According to r2SCAN meta-GGA, Ag1 F6 In1 Zn1 (space group P-31c, No. 163) has a highest phonon frequency of 492 cm-1, a highest longitudinal phonon frequency at gamma of 492 cm-1, a mean phonon frequency of 235 cm-1, a Debye temperature of the mean phonon frequency of 450 K, a widest phonon gap of 23 cm-1 and a zero point energy of 43.6 meV/atom.
According to r2SCAN meta-GGA, La1 Se8 Ti4 (space group R-3m, No. 166) has a nearest neighbours (Ti–Se) of 2.56 Å and a nearest neighbours (La–Se) of 2.95 Å.
At the r2SCAN meta-GGA level, Mg6ZrSn (space group Amm2) shows an electrons per atom (filled shells, Zr 4d) of 3.8, a band centre from the Fermi level (filled shells, Zr 4d) of -1.38 eV, an electrons per atom (filled shells, Sn 5s) of 1.7, a band centre from the Fermi level (filled shells, Sn 5s) of -7.74 eV, an electrons per atom (filled shells, Sn 5p) of 3.9 and a band centre from the Fermi level (filled shells, Sn 5p) of -2.97 eV.
At the r2SCAN meta-GGA level, C1 Ge1 Ti1 V1 (space group P6_3mc, No. 186) shows a mean field temperature of 109 K, a Curie Weiss temperature of 109 K and a magnon bandwidth of 148 meV.
According to r2SCAN+U, Cr1 Mo2 O6 (space group P4_2/mnm, No. 136) has a formation energy of -2.12 eV per atom.
At the r2SCAN meta-GGA level, C1 S5 Zr5 (space group C2/m, No. 12) shows a bulk modulus of 106 GPa.
At the r2SCAN meta-GGA level, Ag6 Al1 Mg5 (space group Immm, No. 71) shows a resistivity times mean free path along worst axis of 12.6 ×10⁻¹⁶ Ω m².
At the PBEsol+DMFT at 600 K with a fixed double counting level, Pd1 Si1 Zr1 (space group Pnma, No. 62) shows a magnetic ions' share of the states at the poorer edge of the gap by DMFT, taken as 0 if there is no gap or a wide band sets it of 0.00 %.
At the r2SCAN meta-GGA level, α-Mg4B2S6O25 shows an electron density of states mass of 0.54 m_e, an effective density of conduction states at 300 K of 1e+19 per cm³, a distance to the next conduction band of 1.78 eV, a hole mass of 20 m_e, a hole density of states mass of 24 m_e and an effective density of valence states at 300 K of 2.9e+21 per cm³.
According to HSE06 hybrid DFT, Rb2MgHg3F12 (space group R-3m) has a calculated gap of one spin of 4.77 eV.
According to r2SCAN meta-GGA, B2 C2 Pr1 (space group P4/mbm, No. 127) has a resistivity rise at 300 K of 0.48 % per K, a resistivity at 77 K of 1.4 μΩ cm, a resistivity of 8nm wire along best of three axes at 300 K of 33 μΩ cm, a current weighted mean free path at 300 K of 11 nm, a Drude lifetime at 300 K of 12 fs and an electronic thermal conductivity by Wiedemann Franz at 300 K of 47 W/(m K).
At the r2SCAN meta-GGA level, N3 W2 (space group P6_322, No. 182) shows a calculated band gap of 0.00 eV.
At the r2SCAN+U shifted to the HSE06 gap level, Co1 Mn5 O24 P6 (space group P1, No. 1) shows a refractive index at long wavelengths of 2.00, an electronic permittivity of 4.01, a refractive index at 589 nm of 2.33, a birefringence at long wavelengths of 0.077, a birefringence at 589 nm of 0.253 and an onset of direct absorption at 1 per μm of 2.12 eV.
At the DFT-LDA level, Cu4 Ge2 S3 Se3 (space group Pmm2, No. 25) (2:2 superlattice) shows a density of states within about 0.4 eV of the Fermi level of 0.192 states/eV per atom.
At the r2SCAN+rVV10 level, the W-terminated WC (0001)/Tl (0001) interface shows a work of separation of 2.09 J/m², a work of adhesion (at most twice the metal's surface energy) of 0.94 J/m², a contact angle of 0 degrees and a spacing of 2.55 Å.
According to r2SCAN meta-GGA, Ni1 P1 Si1 Zr2 (space group P6_3/mmc, No. 194) has a shear modulus of 77.7 GPa, a Young's modulus of 200 GPa, a Poisson ratio of 0.28, a density of 6.01 g/cm³, a hydrostatic bulk modulus of 151 GPa and a universal anisotropy index of 0.65.
At the r2SCAN meta-GGA level, Ca2 Cu3 Pt1 Sn4 (space group P-4m2, No. 115) shows a resistivity times mean free path along worst axis of 23.6 ×10⁻¹⁶ Ω m².
At the BLYP level, Ruddlesden-Popper Ba3Zr2S7 (space group P4_2/mnm, No. 136) shows a calculated least direct gap of 1.08 eV. When it is measured, the band gap is 1.28 eV (single crystal, 295 K, photoluminescence peak).
According to r2SCAN+rVV10, P6_3/mmc TaS2 (0001) grown on Pnma SrCaGe (100) has a shortest distance across of 2.64 Å and an interface dipole of 3.95 eV.
According to r2SCAN meta-GGA, Ba6 Sr1 (space group R-3m, No. 166) has a shear modulus of 6.5 GPa, a Young's modulus of 15.7 GPa, a Poisson ratio of 0.21, a density of 3.35 g/cm³, a hydrostatic bulk modulus of 8.9 GPa and a universal anisotropy index of 1.6.
At the MACE-MPA-0 (machine-learned potential) level, As1 Cr1 Pd1 (space group Pnma, No. 62) shows a formation energy of -0.18 eV per atom.
At the r2SCAN+rVV10 level, Ge1 O4 Pt1 (space group C2/m, No. 12) (at 600 kelvin) shows a lattice thermal conductivity of 25 W/(m K), an isotopically pure lattice thermal conductivity of 25 W/(m K), a lattice thermal conductivity in 100 nm grains of 15 W/(m K), a lattice thermal diffusivity of 7.3 mm²/s, an isochoric heat capacity of 3.35 MJ/(m³ K) and a heat capacity weighted anharmonic linewidth percent of frequency of 1.7.
According to r2SCAN+rVV10, Na3 Np2 Pu1 Se6 (space group C2/m, No. 12) has an electrons per atom (filled shells, Se 4p) of 4.7 and a band centre from the valence band top (filled shells, Se 4p) of -2.84 eV.
According to r2SCAN+U, Ac1 Co1 Cs1 F6 (space group Imma, No. 74) has a formation energy of -3.43 eV per atom.
At the r2SCAN meta-GGA level, Cu1 Si3 Sr2 (space group Fmmm, No. 69) shows an elastic constant (C44) of 41.2 GPa, an elastic constant (C55) of 70.2 GPa and an elastic constant (C66) of 41.1 GPa.
According to r2SCAN meta-GGA, Al2 B2 Co5 Zn1 (space group P4/mbm, No. 127) has a resistivity times mean free path along worst axis of 45.3 ×10⁻¹⁶ Ω m².
At the HSE12s level, CeSnS4 (space group P4/mmm) shows a calculated band gap of 0.00 eV.
At the DFT-LDA level, C51H33Cl3O4S4 (space group P1, No. 1) (2 GPa) (remark: doubtful: the cell isn't fully relaxed) shows a volume of 9.2 Å³ per atom. Experimentally, C51H33Cl3O4S4 (P1) at ambient pressure has a volume of 11.00 Å³/atom (150 K, diffraction).
At the r2SCAN meta-GGA level, Cr1 O4 Pd1 (space group C2/c, No. 15) shows an electron mass (at 7° from [101]) of 3.6 m_e, an electron mass (at 7° from [10−1]) of 4.3 m_e and an electron mass (along b) of 6.0 m_e.
At the r2SCAN meta-GGA level, Al1 Ga2 Rh1 Sc4 (space group R-3m, No. 166) shows a states at the Fermi level of 0.40 per eV per atom.
According to r2SCAN meta-GGA, TaRhGe (space group Pnma) has a density of 12.95 g/cm³, an energy above competing phases of 27 meV/atom, a cohesive energy of 6.35 eV/atom and a states at Fermi level of 0.17 per eV per atom.
According to r2SCAN shifted to the HSE06 gap+SOC, demicheleite-(I) (BiSI) (space group Pnma) has a calculated onset above band gap of 0.03 eV, an onset of direct absorption at 10 per μm of 1.95 eV, a direct absorption at 589 nm of 15 per μm and an efficiency of an ideal solar cell 0.5 μm thick by direct absorption of 27.5 %.